DFT results

## K2NaAlAs2 (Ibam)
DFT (PBE) results
shear modulus: 14.4 GPa
Young's modulus: 35 GPa

## ZrMnRh2 (No. 225)
r2SCAN meta-GGA results
shear modulus: 67 GPa
Young's modulus: 178 GPa

## Ni2SbTe2 (No. 194)
r2SCAN meta-GGA results
shear modulus: 18 GPa
Young's modulus: 48 GPa

## EuSiO3 (No. 221)
r2SCAN meta-GGA results
shear modulus: 148 GPa
Young's modulus: 358 GPa

## Cs2CrF5 (P4/mmm)
r2SCAN+U results
shear modulus: 15.9 GPa
Young's modulus: 40 GPa

## ErPtSi (No. 62)
r2SCAN meta-GGA results
shear modulus: 70 GPa
Young's modulus: 182 GPa

## Pa2TcCu (No. 225)
r2SCAN meta-GGA results
shear modulus: 12 GPa
Young's modulus: 34 GPa

## MnAu3 (No. 59)
r2SCAN meta-GGA results
shear modulus: 30 GPa
Young's modulus: 83 GPa

## Eu2Au2Cd (No. 71)
r2SCAN meta-GGA results
shear modulus: 21 GPa
Young's modulus: 56 GPa

## ScCo2Ge (Fm-3m)
r2SCAN meta-GGA results
shear modulus: 87.5 GPa
Young's modulus: 219 GPa

## K2BeO2 (P21/c)
r2SCAN meta-GGA results
shear modulus: 14 GPa
Young's modulus: 38 GPa

## CsCl-type NiAl
DFT (PBE) results
shear modulus: 72.4 GPa
Young's modulus: 189 GPa
experiment: shear modulus = 71.5 GPa (polycrystal, 295 K), Young's modulus = 190 GPa